Calculated properties

crystal & symmetry & system & functional & bulk modulus B [GPa] & lab value \\
\hline
tetragonal ScZrTi2P2 & I4mm, no. 107 & - & MACE-MPA-0 (machine-learned potential) & 142 & - \\
monoclinic Pb6S5 & C2/m, no. 12 & - & r2SCAN+rVV10 & 48 & - \\
Mn3InC & Pm-3m & - & r²SCAN & 114 & - \\
monoclinic K4Pt2Te3Se & Cm, no. 8 & - & PET-OMAD-S (machine-learned potential) & 24 & - \\
triclinic C17H11NO & P-1, no. 2 & - & r2SCAN+rVV10 & 13 & - \\
cubic Cs2LiCo(CN)6 & Fm-3m, no. 225 & - & r²SCAN & 28 & - \\
LiAlSi2O6·H2O & P1 & - & r²SCAN & 58 & - \\
cubic RuPt3 & Pm-3m, no. 221 & - & PET-OMAD-S (machine-learned potential) & 279 & - \\
tetragonal Ga4Al2P3As3 & P-4m2, no. 115 & - & GGA-PBEsol & 78 & - \\
trigonal AuSnNb2S4 & P-3m1, no. 164 & - & r²SCAN & 88 & - \\
trigonal TaTiSiC3 & P3m1, no. 156 & - & MACE-MPA-0 (machine-learned potential) & 157 & - \\
Ti5Rh & C2/m & - & MACE-MPA-0 (machine-learned potential) & 144 & - \\
Hf3GeO8 & P-43m & - & r²SCAN & 248 & - \\
triclinic C7H11MnN5O7 & P-1, no. 2 & - & r2SCAN+rVV10 & 22 & - \\
diamond-cubic Ge & Fd-3m & on the r2SCAN structure & RPA & 80 & bulk modulus 77 GPa (diamond cubic) \\
trigonal BaTiV2O8 & P-3m1, no. 164 & - & SevenNet-0 (machine-learned potential) & 61 & - \\